Computed values

Formula; Space group; Case; Method; Remark; Cell volume per atom [A^3/atom]; experimental value
Tl2TiSb2Se6; C2/m; -; r2SCAN+rVV10; -; 28; -
PbGeIn2F10; C2; -; PBEsol; -; 17; -
Sr4Te3; C2/m; -; r²SCAN; -; 41; -
Pb4Sn2Se5Te; P3m1; at 6 GPa; HSE06; doubtful: the k-mesh, or the interpolation on it, may be too coarse; 27; -
KCu2NbS4; Ama2; -; r2SCANh; -; 24; -
Y3Mn2N6; I4/mmm; -; r²SCAN; -; 12; -
Hf3Ti2In; Cmmm; pressurized to 3 GPa; r²SCAN; -; 20; -
Ag7Zn3; C2/m; -3% equibiaxial strain in (001); PBEsol; -; 16; -
SrPdAuAl2; P4/nmm; -; r²SCAN; -; 21; -
BiIn4SnS8; R3m; -; r2SCAN+rVV10; -; 25; -
Y8P4Se3S; R-3m; -; r²SCAN; -; 23; -
Sr2CdO3; Imm2; +1.6% equibiaxial strain in (001); r²SCAN; -; 16; -
KZnInCl6; C2; -; PET-MAD-S 1.6 (machine-learned potential); -; 28; -
V9GaSn2; P-3c1; -; r²SCAN; -; 15; -
Zr4LiZn3; P4/mmm; -; r2SCAN+SOC; -; 18; -
2H-molybdenum ditelluride; P6_3/mmc; -1% uniaxial strain parallel to [11-20]; rev-vdW-DF2; -; 25; unstrained MoTe2 (P63/mmc): volume 24.96 Å³/atom (diffraction)
Be3MgTe4; P-43m; -; r²SCAN; -; 25; -
Rh2PtCu; R3m; -; r²SCAN; -; 14; -
SrZrF6; R-3m; -; r²SCAN; -; 14; -
Li3Cu; Pmm2; -; SOGGA; -; 15; -
Ba2GaGe; Amm2; -; r²SCAN; -; 34; -
Fr2KLaBr6; Fm-3m; -; r2SCAN+rVV10; -; 42; -
BaSr2Mg2O5; C2/m; -; TM; -; 15; -
Na2CuVF7; Pnma; -; r2SCAN+U; -; 12; -
ScAg2Ga; P4/mmm; -; optB88-vdW; -; 19; -
CaLu2ZrN4; Cmmm; -; r²SCAN; -; 13; -
HfPtSSe3; P3m1; -; HSE06+D3(BJ); -; 21; -
ZrSnO4; I-4m2; -; r²SCAN; -; 14; -
Cs5Nb2S4Cl9; Immm; -; r2SCAN+rVV10; -; 30; -
HgAl2Te4; P-42m; -; PET-MAD-S 1.6 (machine-learned potential); -; 33; -
NbNiB3; Cmcm; -; r²SCAN; -; 9; -
sodium tripolyphosphate; C2/c; -; r²SCAN; -; 13; volume 13.08 Å³/atom (diffraction)